Computed values

DFT (PBEsol) run on diamond cubic Si (Fd-3m) finished: V/N = 20.1 A^3/atom [measured: volume = 20.02 Å³/atom (diffraction)]
DFT (PBE) run on beta-MgPd3 (Pm-3m) finished: V/N = 15.6 A^3/atom
PBEsol, with the gap widened to HSE06's run on SbSeI (antimony selenide iodide) (#156), carriers: electrons finished: ε∞ (scissor-corrected to the HSE06 gap) = 11.1, ε_static (Eg widened to the HSE06 value) = 35.2
r2SCAN meta-GGA run on Ni2Zn2B (C2/m) finished: density = 8.05 g/cm^3, energy above the lowest-energy combination of other phases = 17 meV per atom, atomization energy per atom = 3.92 eV per atom, density of states at the Fermi level = 0.29 per eV per atom
revPBE run on B2 ScPt (#221) finished: average DOS within approximately ±0.2 eV of the Fermi level = 0.595 states/eV per atom, avg. Fermi velocity vF = 7.509 10⁵ m/s
r2SCAN meta-GGA run on CsRb2AlF6 (#11) finished: V/N = 17.9 A^3/atom
r2SCAN meta-GGA run on ZnTh(BO3)2 (#118) finished: magnetic moment = 0.00 Bohr magnetons per atom
r2SCAN meta-GGA run on Li2Co(SO4)F2 (P-1), element: Li finished: calculated band gap after complete Li removal = 0.75 eV
DFT (PBEsol) run on β-cristobalite SiO2 (I-42d) finished: softest optical mode frequency at q = 0 (negative if unstable) = 125.1 cm-1
HSE06 hybrid DFT run on Sc3RhO6 (#146) finished: calculated energy band gap = 3.86 eV
r2SCAN meta-GGA run on Cs4PdSn4 (#23) finished: density = 4.59 g/cm^3, energy above the lowest-energy combination of other phases = 28 meV per atom, atomization energy per atom = 2.60 eV per atom
HSE06 with charge correction, and PBE+U band edges corrected to HSE06 run on magnesium in Al24Ga12N36 finished: Et − Ev = 0.5941 eV